First-principles data

orthorhombic barium neodymium iron oxide (Ba2Nd2Fe4O11) (space group #65) | r²SCAN+U | stiffness matrix element C11 265 GPa | stiffness matrix element C12 97.9 GPa | stiffness matrix element C13 133 GPa | stiffness matrix element C22 256 GPa | stiffness matrix element C23 97.1 GPa | stiffness matrix element C33 257 GPa
monoclinic tin sulfide (Sn3S4) (space group #12), evaluated at temperature T = 300 K | r²SCAN+rVV10 | median heat-carrier speed in the least thermally conductive direction 1.0 km s⁻¹ | median phonon lifetime (heat-carrying modes, minimum-κ direction) 7.2 ps
trigonal silver scandium sulfide (AgScS2) (space group #156) | OFR2 | volume 20 Å³ per atom
trigonal yttrium titanium nitride (YTiN2) (space group #143) | r²SCAN | magnetization M 0.0 μ_B/atom
tetragonal Hf-Cr-Ga compound HfCr2Ga4 (space group #139) | r²SCAN | Ga 4p PDOS per atom integrated over occupied states 2.3 | occupied Ga 4p band center relative to the Fermi level -4.17 eV
MgCu2GeSe4 (space group I-42m) | evGW@r²SCAN | calculated bandgap 0.8 eV
monoclinic Sn4H8N2S2 (space group #15), biaxially strained by +2% in the (001) plane, cell otherwise fixed | rVV10 | hole effective mass (harmonic mean over directions) 2.345 m_0 | E(ε) − E(0) 1.150 meV per atom | mean in-plane stress σ_∥ (positive = tensile) 0.512 GPa
monoclinic ZnCdSSe (space group #8), P = 1 GPa | GW (G0W0 from HSE06) | calculated E_g^dir 2.597 eV; vs experimental value: Cd0.5Zn0.5S0.5Se0.5 (wurtzite, P63mc): band gap 2.45 eV (film, 300 K, optical transmission)
tetragonal gold gallium selenide (AuGa2Se4) (space group #111) | r²SCAN+rVV10 | N(E_F) 0.50 per eV per atom
monoclinic Na3LiMg4Al2(PO4)6 (space group #5) | r²SCAN | mass per unit volume 3.39 g/cm^3 | decomposition energy ΔE_d (compound minus competing phases) 49 meV per atom | atomization energy per atom 5.40 eV per atom
trigonal LiPbMnTa2S5 (space group #156) | r²SCAN | volume 19 Å³ per atom
triclinic cobalt gallium hafnium sulfide (CoGaHfS5) (space group #2) | r²SCAN+rVV10 | formation energy from the elements -0.9 eV per atom